Calculated properties

PBEsol+D3(BJ) gives chalcopyrite CuAlS2 a theoretical energy band gap of 2.00 eV. Experiment gives it a band gap of 3.35 eV (chalcopyrite).
r2SCAN meta-GGA gives Zr5Pb3Te (P63/mcm) an absorptive part of the interband relative permittivity at 0.5 eV of 67, an absorptive part of the interband relative permittivity at 0.75 eV of 55, an absorptive part of the interband relative permittivity at 1 eV of 34, an absorptive part of the interband relative permittivity at 1.25 eV of 24, an absorptive part of the interband relative permittivity at 1.5 eV of 21 and an absorptive part of the interband relative permittivity at 2 eV of 15.
WC gives ordered MnSe0.5Te0.5 (Pmmn) (lattice fixed to that of Cd2SeTe) a net magnetic moment μ of 2.44 μB/atom.
r²SCAN shifted to the HSE06 gap predicts that Ca2P2S6 (P21/c) has a n (E ∥ b, λ = 589 nm) of 2.33, a refractive index at 589 nm for light polarized almost perpendicular to the bc plane of 2.36 and a refractive index at 7° from [001] at a wavelength of 589 nm of 2.40.
PET-OMAD-S+D3(BJ) (machine-learned potential) gives Sr4P2ClBr (P2/m) a lowest ω_opt(Γ) (< 0 if imaginary) of 66.21 cm⁻¹.
HSE06 hybrid DFT gives EuHfP2 (R-3m) a theoretical energy band gap of 0.00 eV.
r²SCAN + spin-orbit coupling predicts that Na6U2Mo4O21 (P-1) has a spin-splitting energy ΔE (VB) of 0.00 meV, a VB spin-splitting coefficient α of 0.00 eV Å, a conduction-band spin splitting of 0.00 meV and a CB spin-splitting coefficient α of 0.00 eV Å.
r2SCAN meta-GGA gives the (100) surface of BeTe (F-43m) (ending in half a plane of Be over Te) an energy of the lowest unoccupied surface state below the CBM of 0.49 eV and an isotropic surface stress f (tensile positive) of -0.7 N/m.
r2SCAN meta-GGA gives Zr2CuAl (P4/mmm) a ΔE_f of -0.31 eV per atom.
r²SCAN+rVV10 gives Ba4Bi5As2 (P2/m) an orbital-resolved DOS at E_F for Ba 5d (eV⁻¹ per Ba atom) of 0.18, an orbital-resolved DOS at E_F for Bi 6s (eV⁻¹ per Bi atom) of 0.024, an orbital-resolved DOS at E_F for Bi 6p (eV⁻¹ per Bi atom) of 0.51, an orbital-resolved DOS at E_F for As 4s (eV⁻¹ per As atom) of 0.035 and an orbital-resolved DOS at E_F for As 4p (eV⁻¹ per As atom) of 0.25.
CCSD(T) embedded in RPA+ gives Be migration by the interstitial mechanism in SiGe (ordered zinc-blende, charge +2) (remark: In this method r2SCAN's two structures are level within 0.03 eV, so they probably aren't its own minimum and saddle, and its own barrier may be higher; The region's orbitals weren't clearly set apart from the rest in both structures, so the two regions may not be alike; The program warned of embedding_orbital_count_uncertain) a migration barrier in all three dimensions of 0.03 eV.
PBEsol0 gives BaCN2 (R-3m) a theoretical E_g (direct) of 5.768 eV.
r2SCAN meta-GGA predicts that Ho3CuSiS7(11-20) (P63) (outermost layer Ho, subsurface HoS) has a surface formation energy of 0.92 J m-2.
r2SCAN meta-GGA predicts that La4Pd3PtSi4 (C2) has a density of electronic states g(E) within roughly 0.4 eV on either side of the Fermi level of 0.597 states/eV per atom and a mixing energy relative to LaPdSi and LaPtSi in the I41md structure of -1.867 meV/atom.
r²SCAN+rVV10 gives Fm-3m LiBr(110) on I-42d CuAlS2(101), fit 3 a separation work of 0.526 J m-2, a shortest distance across the interface of 2.36 Å and a dipole potential step across the interface of -1.56 eV.
r2SCAN meta-GGA predicts that Sc3AsTe3(100) (P21/m) has a surface formation energy of 0.31 J m-2.
HSE06 hybrid DFT gives SbGaF6 (R-3) a theoretical E_g (direct) of 5.488 eV.
HSE06 hybrid DFT predicts that the P vacancy in IrPS (P213) has an E(0/+1) - E_VBM of 1.18 eV, an E_CBM - E(0/+1) of 1.54 eV, an E(-1/0) - E_VBM of 1.62 eV, an E_CBM - E(-1/0) of 1.09 eV, an E(-2/-1) - E_VBM of 2.03 eV and an E_CBM - E(-2/-1) of 0.68 eV.
r2SCAN meta-GGA gives Sr3Pt5Al6 (Pmmn) a theoretical energy band gap of 0.00 eV.
r2SCAN meta-GGA gives Zr5Sn3N (P63/mcm) a plasma frequency ω_p of 2.5 eV, a Fermi velocity v_F (rms) of 0.30 ×10⁶ m/s, a sum of the spin-up and spin-down DOS at the Fermi energy of 0.51 per eV per atom, an EPC constant λ of 0.44, a λ_tr of 0.45 and a λ_tr-weighted median phonon energy of 14 meV.
isotropic Eliashberg theory in r²SCAN predicts that TbNiGa4 (Cmcm) has a superconducting T_c within the isotropic approximation to Eliashberg theory of 0.6 K.
HSE06 + spin-orbit coupling gives valence-band holes in BaHfOS2 (P4/mmm) a thermoelectric power (TEP) at 900 K with doping of 1e+18 per cubic centimetre of 737 μV/K and a thermoelectric power (TEP) at 900 K with doping of 1e+19 per cubic centimetre of 540 μV/K.
r2SCAN meta-GGA predicts that Sc2CS (R-3m) has a D_calc of 3.65 g/cc, a decomposition energy ΔE_d (compound minus competing phases) of -62 meV/atom, a cohesive energy per atom of 6.21 eV per atom and a DOS at the Fermi level of 0.03 per eV per atom.
HSE06 hybrid DFT predicts that amorphous SiO2-Al2O3-Y2O3 (28.1 mol% Al2O3 and 8.9 mol% Y2O3, balance SiO2) (remark: a learned potential made the glass) has a theoretical bandgap with tail states of 5.778 eV.
HSE06 + spin-orbit coupling gives valence-band holes in Ba2Zr7O16 (R-3) a thermoelectric power (TEP) at 900 K with doping of 1e+18 per cubic centimetre of 805 μV/K, a thermoelectric power (TEP) at 900 K with doping of 1e+19 per cubic centimetre of 607 μV/K, a thermoelectric power (TEP) at 900 K with doping of 1e+20 per cubic centimetre of 410 μV/K and a thermoelectric power (TEP) at 900 K with doping of 1e+21 per cubic centimetre of 220 μV/K.
r²SCAN shifted to the HSE06 gap gives SrYF5 (P4/mmm) a long-wavelength refractive index of 1.54, a high-frequency dielectric constant of 2.37, a real refractive index (589 nm) of 1.55, an optical anisotropy Δn in the long-wavelength limit of 0.011, a Δn(589 nm) of 0.011 and a reciprocal dispersive power of 100.
r²SCAN+rVV10 shifted to the HSE06 gap gives Pu2I2Cl3 (C2/m) a theoretical optical absorption onset relative to E_g of 0.00 eV.
r²SCAN with HSE06 band edges predicts that F at the S position in CaLaGa3S7 (P21) (2a (0.19, 0.0, 0.11)) has an E(-1/+1) - E_VBM of 2.13 eV and an E_CBM - E(-1/+1) of 1.20 eV.
DFT-LDA predicts that trigonal BaSi2 (-3% strain applied along the [1-100] axis) has an atomic volume of 23.8 Å³/atom. As measured, unstrained BaSi2 (P-3m1) has a volume of 25.20 Å³/atom (diffraction).
r2SCAN meta-GGA predicts that stillwellite-type PrGeBO5 (P31) (at 300 kelvin) has a phonon frequency at 50% of cumulative κ_lat (grain size 100 nm) of 70 cm⁻¹ and a phonon frequency at 90% of cumulative κ_lat (grain size 100 nm) of 433 cm⁻¹.
r2SCAN meta-GGA predicts that 10H-SiC (P3m1) (remark: signs depend on the cell's orientation) has a lattice contribution to the linear electro-optic coefficient r51 of -0.25 pm/V, a lattice contribution to the linear electro-optic coefficient r13 of -0.27 pm/V and a lattice contribution to the linear electro-optic coefficient r22 of 0.00 pm/V.
r²SCAN+rVV10 and r²SCAN predicts that CuAlBr4 (P-42c) has an electron Fröhlich coupling constant of 1.20, an electron polaron binding energy of 29 meV, an effective mass of the electron polaron of 0.40 m₀, a Fröhlich electron-phonon coupling parameter for holes of 3.15, a binding energy E_pol of a hole polaron of 79 meV and a hole-polaron mass m_pol of 5.1 m₀.